First-principles data

SevenNet-l3i5 (machine-learned potential) predicts that CuAlTe2 (space group R-3m) has an atomic volume of 28.7 Å^3/atom.

r²SCAN+rVV10 gives BaNiN (space group P42/mmc) an atomic volume of 18.3 Å^3/atom. As measured, BaNiN (Pnma) has a volume of 19.89 Å³/atom (diffraction).

vdW-DF3-opt2 predicts that Na3Cd2Cl7 (space group R-3m) has an atomic volume of 26.4 Å^3/atom.

DFT-LDA predicts that wurtzite BN has an atomic volume of 5.8 Å^3/atom. Measurements on BN (F-43m) find a volume of 5.91 Å³/atom (diffraction).

DFT (r2SCAN) gives Ni2GaSi3 (space group P-4m2) an atomic volume of 13.3 Å^3/atom.

MACE-MPA-0 (machine-learned potential) predicts that InGaAl2O6 (space group Cm) (-0.75% biaxial strain parallel to (010)) has an atomic volume of 11.1 Å^3/atom.

PET-OMat-S (machine-learned potential) gives rock-salt GeS (space group Fm-3m) an atomic volume of 20.1 Å^3/atom. In experiments on GeS (Pnma), the volume is 20.54 Å³/atom (diffraction).

hybrid DFT (HSE06) gives MnMoO4 (space group I41/a) an atomic volume of 11.5 Å^3/atom. In experiments on MnMoO4 (C2/m), the volume is 14.23 Å³/atom (diffraction).

DFT (r2SCAN) predicts that delta-Pd2Al3 has an atomic volume of 15.9 Å^3/atom.

DFT (PBEsol) predicts that CdCuP (space group P63/mmc) has an atomic volume of 16.5 Å^3/atom.

DFT (r2SCAN) gives Ni2MnRhO6 (space group R3) an atomic volume of 9.6 Å^3/atom.

PET-OMAD-S (machine-learned potential) predicts that In3P2Sb (space group I-4m2) has an atomic volume of 28.2 Å^3/atom.